Calculated properties

We ran r2SCAN on PdBi in P63/mmc and found that its formation energy is -0.30 eV per atom. When Y2Tl5O2 in I4/mmm is calculated with r2SCAN+rVV10, the formation energy is -1.51 eV per atom. Experiment gives SSn (Pnma) a formation enthalpy of -100 kJ/mol (298 K). We ran PBE on SSn in P4<sub>2</sub>/mmc, #131 (remark: doubtful: it includes the strain energy of another functional's geometry) and found that its formation energy is -0.14 eV per atom. When NaLiAu in Pnma is calculated with r2SCAN, the formation energy is -0.34 eV per atom. We ran r2SCAN on MgCuAs in Pnma and found that its formation energy is -0.43 eV per atom. When AgMo in Cmme, #67 is calculated with PET-MAD-S 1.6 (machine-learned potential), the formation energy is 0.26 eV per atom. When BaK in Cmcm, #63 is calculated with PBE, the formation energy is 0.10 eV per atom. As measured, B2Mg (P6/mmm) has a formation enthalpy of -55.66 kJ/mol (calorimetry). When hexagonal B<sub>2</sub>Mg is calculated with SevenNet-0 (machine-learned potential), the formation energy is -0.15 eV per atom. When Nd<sub>2</sub>O<sub>7</sub>Ti<sub>2</sub> in P2<sub>1</sub>, #4 is calculated with r2SCAN, the formation energy is -3.60 eV per atom. We ran r2SCAN+rVV10 on CIrY in P4<sub>2</sub>/mmc, #131 and found that its formation energy is -0.61 eV per atom. We ran r2SCAN on URhGa5 in P4/mmm, #123 and found that its formation energy is -0.55 eV per atom. We ran r2SCAN on HfTaW6Mo in P-3m1 and found that its formation energy is -0.04 eV per atom.